First-principles data

When BaZnBiAs [I4/mmm] is calculated with r2SCAN+rVV10, the interband ε2 at 0.5 eV is 27, the interband ε2 at 0.75 eV is 12, the interband ε2 at 1 eV is 5.6, the interband ε2 at 1.25 eV is 3.5, the interband ε2 at 1.5 eV is 4.2 and the interband ε2 at 2 eV is 4.7.

We ran PBE+D3 on EuPd2Si2 [#139] and found that its length of lattice vector a is 4.167 Å and its cell length c is 9.945 Å. Experimentally, it has a = 4.24, c = 9.863 Å (300 K, powder X-ray diffraction).

We ran r2SCAN+rVV10 shifted to the HSE06 gap on GaAl4Sb5 [Imm2] and found that its calculated optical absorption onset relative to Eg is 0.30 eV, its absorption threshold for vertical transitions at α = 10 μm⁻¹ is 2.54 eV, its α at 589 nm (direct transitions only) is 1.9 per μm and its photovoltaic efficiency limit of a 0.5 μm film from direct optical transitions is 19.3 %.

We ran r2SCAN meta-GGA on TlUSbO6 [#74] and found that its conduction-band density-of-states effective mass is 16 m_e, its effective density of states in the conduction band at room temperature is 1.6e+21 cm^-3, its energy separation to the next conduction band is 0.00 eV, its effective mass of a hole (m*h) is 2.3 m_e, its valence band DOS mass is 4.7 m_e and its Nv at room temperature is 2.5e+20 cm^-3.

We ran r2SCAN+U on GeV3O9 [#9] and found that its bulk-to-shear modulus ratio is 1.58, its longitudinal sound velocity is 5.39 km s⁻¹, its transverse acoustic velocity is 3.16 km s⁻¹, its average elastic wave velocity vm is 3.50 km s⁻¹, its TD is 427 K and its κph,min is 1.1 W/(m K).

We ran r2SCAN meta-GGA on Zr2Pt9Sn [#123] and found that its E_f is -0.9 eV atom⁻¹.

We ran r2SCAN+U on Fe3B7O14 [Cc] and found that its formation energy relative to the convex hull is 0.0 meV/atom and its theoretical density is 3.54 g/cm3.

We ran r2SCAN meta-GGA on La2BN3 [#63] and found that its E_f is -1.5 eV atom⁻¹.

We ran r2SCAN meta-GGA on La2CuInS5 [#62] (temperature: 300 K) and found that its a-axis lattice thermal conductivity is 1.1 W/(m K), its b-axis lattice thermal conductivity is 1.8 W/(m K) and its phonon thermal conductivity parallel to c is 0.98 W/(m K).

We ran SG4 on MgAuCu2 [#139] and found that its volume per atom is 14 Å³/atom.

When BaCo(CO3)2 [#2] is calculated with r2SCAN+U, the C44 is 20.1 GPa, the C55 is 19.7 GPa, the C66 is 51.0 GPa, the C14 is -15.2 GPa, the C15 is 8.0 GPa and the C16 is 2.2 GPa.

When KBa2PaSe5 [#71] is calculated with r2SCAN+rVV10 shifted to the HSE06 gap, the calculated optical absorption onset relative to Eg is 0.28 eV, the absorption threshold for vertical transitions at α = 10 μm⁻¹ is 2.63 eV, the α at 589 nm (direct transitions only) is 0.027 per μm and the photovoltaic efficiency limit of a 0.5 μm film from direct optical transitions is 15.9 %.

We ran r2SCAN meta-GGA on Ag3CuS2 [I41/a] and found that its maximum polar-mode LO frequency ωLO is 380 cm⁻¹.

We ran MS1 on Zr8Co2N [#12] (remark: doubtful: the average over energy may be far from the value at the Fermi level itself, and can even change the other way) and found that its density of states within about 0.4 eV of the Fermi energy is 0.917 states/eV per atom.

When a random alloy of Cr0.25Mn0.75Si [P213] is calculated with r2SCAN meta-GGA, the E_f is -0.3 eV atom⁻¹.

We ran r2SCAN+rVV10 on RbLaTeSe [#160] and found that its calculated band gap is 2.1 eV.

We ran r2SCAN meta-GGA on neutral interstitial H (H(i)) in Zr5Ag [#123] (24-atom simulation cell) and found that its largest displacement of a host atom is 0.023 Å.

When holes in CuAl(SO4)2 [C2/m] is calculated with HSE06 with spin–orbit coupling (remark: The holes are so heavy that they may hop rather than move in bands, which the calculation assumes), the thermoelectric power at room temperature and a carrier density of 1e+18 cm⁻³ is 801 μV K⁻¹, the thermoelectric power at room temperature and a carrier density of 1e+19 cm⁻³ is 602 μV K⁻¹, the thermoelectric power at room temperature and a carrier density of 1e+20 cm⁻³ is 404 μV K⁻¹ and the thermoelectric power at room temperature and a carrier density of 1e+21 cm⁻³ is 202 μV K⁻¹.

We ran DFT (PBEsol) on Sc4PdCu2Ga [R-3m] and found that its E_f is -0.5 eV atom⁻¹.

We ran r2SCAN meta-GGA on W4Mo3 [#166] and found that its volume per atom is 16 Å³/atom.

We ran HSE06 hybrid DFT on a Hf substitutional on In (Hf(In)) in InGaZnO4 [#10] (alloy in an ordered configuration) (remark: shallow levels aren't counted) and found that its most favorable charge state for all EF from VBM to CBM is 1 e.

When Sr3SiO5(101) deposited on Bi2Se3(0001) is calculated with r2SCAN+rVV10 with HSE06 band edges, the valence-band offset (Sr3SiO5 minus Bi2Se3) is -1.20 eV and the conduction-band offset (Sr3SiO5 minus Bi2Se3) is 4.20 eV.

When BaAgF6 [#166] is calculated with r2SCAN meta-GGA, the theoretical density is 5.04 g/cm3, the energy above the lowest-energy combination of other phases is 11 meV/atom, the cohesion energy is 3.51 eV atom⁻¹ and the DOS at EF is 0.40 per eV per atom.

When O vacancy in Cu2MgO4 [I41/a] is calculated with HSE06 hybrid DFT (remark: further charges may be stable), the ε(+/2+) − Ev is 0.45 eV, the Ec − ε(+/2+) is 1.67 eV, the ε(0/+) − Ev is 1.26 eV and the donor ionization energy (0/+) is 0.86 eV.

We ran r2SCAN meta-GGA on Ba3LaRhO6 [#167] and found that its Ba-site Vzz is -12.3 ×10²¹ V/m², its Ba quadrupolar asymmetry parameter ηQ is 0.98, its magnitude of the Ba quadrupole coupling constant is 70.3 MHz, its highest ν_NQR(Ba) is 40.4 MHz, its La-site Vzz is -39.5 ×10²¹ V/m² and its La quadrupolar asymmetry parameter ηQ is 0.00.

We ran r2SCAN meta-GGA on Sc6CO2N2 [#12] and found that its bare plasma frequency ωpl is 3.39 eV, its √⟨v_F²⟩ is 4.51 ×10⁵ m/s, its product of electrical resistivity ρ and carrier mean free path λ is 19.7 ×10⁻¹⁶ Ω m², its lowest Drude plasma frequency is 2.79 eV, its max. plasma freq. is 3.76 eV and its ρλ along the most favorable axis is 15.8 ×10⁻¹⁶ Ω m².

We ran BEEF-vdW on MnMoCo6Ga4 [#139] and found that its density of states within about 0.4 eV of the Fermi energy is 0.650 states/eV per atom, its near-EF spin polarization is 26.76 % and its highest spin magnetic moment among all atomic sites is 3.042 Bohr magnetons.

We ran r2SCAN meta-GGA on Y2MgAu2 [P4/mbm] and found that its unscreened intraband plasma energy is 4.20 eV, its smallest eigenvalue of the unscreened plasma frequency tensor is 4.09 eV, its lowest plasmon excitation energy is 12.10 eV, its −Re(ε)/Im(ε) at a wavelength of 633 nm is 0.65, its percentage of solar radiation absorbed by an opaque slab is 36 % and its visible transmittance T_vis at a film thickness of 10 nm is 37 %.

We ran DFT-LDA on CaMg2Ni2 [#139] and found that its density of states within about 0.2 eV of the Fermi energy is 0.451 states/eV per atom.

We ran r2SCAN+rVV10 on K3TaSe4 [#62] and found that its shear modulus is 8.5 GPa, its Young's modulus is 22.2 GPa, its Poisson's ratio is 0.31, its theoretical density is 4.00 g/cm3, its bulk modulus is 19.0 GPa and its universal anisotropy is 0.22.

When Na2AgInSe2 [#187] is calculated with WC, the E_f is -0.5 eV atom⁻¹.

We ran r2SCAN+rVV10 on Cu3VS4(100) deposited on MgTe(11-20) and found that its shortest interatomic distance across the interface is 2.49 Å.